Formula  Space group  System  Theory  Result  observed
HfMoP  P6̄2m  -  r²SCAN  density 10.83 g/cm3; decomposition energy ΔEd (compound minus competing phases) -76 meV/atom; E_coh 6.16 eV/atom; DOS at EF 0.33 per eV per atom  -
BaBiS₂F  P2₁/m  -  r2SCAN+rVV10  decomposition energy ΔEd (compound minus competing phases) 16 meV/atom  -
Na4CuCoS4  I222  -  r²SCAN  site magnetic moment (max.) 2.45 Bohr magnetons; magnetization 0.00 T; energy advantage of parallel spin alignment over the best alternative arrangement -15 meV per magnetic atom  -
NiCu3  Pm-3m  -  r²SCAN  enthalpy of formation 0.03 eV/atom  -
LuNiB₄  Cmmm  -  PBE  density 8.25 g/cm3; E_coh 6.20 eV/atom; DOS at EF 0.34 per eV per atom  -
Rb₂SnCl₆  Fm3̄m  -  r2SCAN+rVV10  atomic volume 27.9 Å³ per atom  volume 28.94 Å³/atom (diffraction)
Na₂MnRuO₄  C2/m  -  r2SCAN+U  enthalpy of formation -1.72 eV/atom  -
PtAsP  P213  -  HSE06  theoretical band gap Eg 1.12 eV  -
CdSiAs2  Pna21  -  r2SCAN+rVV10  atomic volume 23.7 Å³ per atom  -
RbLuF₄  P6̄  -  HSE06  theoretical smallest direct gap 8.78 eV  -
cubic ZnS  -  at 4.5 GPa  PBEsol  atomic volume 18.3 Å³ per atom  ZnS (F-43m) at ambient pressure: volume 19.78 Å³/atom (diffraction)
full-Heusler LiRhGa₂  -  -  r²SCAN  width of the hyperbolic energy window 0.00 eV; chroma C* 7; color coordinate L* 69; a* (+ red, − green) 6; b* value -3; lowest principal plasma energy 7.58 eV  -
NaSbF₆  Fm3̄m  +3% uniaxial strain along [111], other dimensions held  PBEsol  strain energy 0.183 meV/atom; applied uniaxial stress (σ > 0 for tension) 0.705 GPa  -
Ba₂PN₃  Cmcm  -  r²SCAN  ε_inf 5.45; frequency of the softest optical mode at the Brillouin-zone center 67 cm^-1; max. Gamma-point phonon frequency (incl. LO/TO splitting) 1026 cm^-1; average polar-mode frequency ⟨ω⟩ 186 cm^-1  -
rhombohedral Bi₂Se₃  R3̄m  freestanding sheet, 1 layer  SevenNet-l3i5+D3(BJ) (machine-learned potential)  energy of cleavage 0.39 J/m^2  -
matlockite-type SrFCl  P4/nmm  -2.4% biaxial strain in the (001) plane  PBEsol  static dielectric constant 7.9  unstrained SrFCl (P4/nmm): static permittivity 7 (along c)